Computed values

We ran HSE06 on Ag3 Cs1 Se2 [C2/m] and found that its calculated bandgap is 1.0 eV.

In experiments on BaCd2As2 (P-3m1), the band gap is 0.4 eV (CaAl2Si2-type trigonal, ceramic, four-probe electrical resistivity versus temperature). When CaAl2Si2-type BaCd$_{2}$As$_{2}$ [P$\bar{3}$m1] is calculated with HSE06, the calculated bandgap is 0.9 eV.

When CaAg6In6 [Immm] is calculated with r2SCAN, the PDOS(E$_{F}$) of calcium 3d orbitals per eV per atom of Ca is 0.55, the PDOS(E$_{F}$) of silver 4d orbitals per eV per atom of Ag is 0.054, the PDOS(E$_{F}$) of indium 5s orbitals per eV per atom of In is 0.079 and the PDOS(E$_{F}$) of indium 5p orbitals per eV per atom of In is 0.39.

When Ba1 In2 Pd3 [P6/mmm] is calculated with r2SCAN, the unscreened free-electron (Drude) plasma energy is 4.60 eV, the lowest principal unscreened plasma frequency is 2.50 eV, the lowest plasmon excitation energy is 9.97 eV, the localized surface plasmon resonance quality factor −ε$_{1}$/ε$_{2}$ at 633 nm is 0.61 and the total solar absorptance of an opaque surface is 40 %.

We ran r2SCAN+SOC on holes in MoO3 [Pnma] and found that its Seebeck coefficient S at T = 900 K and doping concentration 1e+18 cm⁻³ is 862 uV/K, its Seebeck coefficient S at T = 900 K and doping concentration 1e+19 cm⁻³ is 664 uV/K, its Seebeck coefficient S at T = 900 K and doping concentration 1e+20 cm⁻³ is 465 uV/K and its Seebeck coefficient S at T = 900 K and doping concentration 1e+21 cm⁻³ is 268 uV/K.

We ran rSCAN on Al2 Mo1 Ni3 [P4/mmm] (remark: doubtful: it includes the strain energy of another functional's geometry) and found that its enthalpy of formation is -0.4 eV per atom.

When Br8 In1 Sn2 Y1 [P2/m] is calculated with r2SCAN+rVV10, the ΔE(VB1–VB2) is 0.85 eV.

When Br1 C1 Gd2 N3 [Cmmm] is calculated with r2SCAN, the enthalpy of formation is -1.5 eV per atom.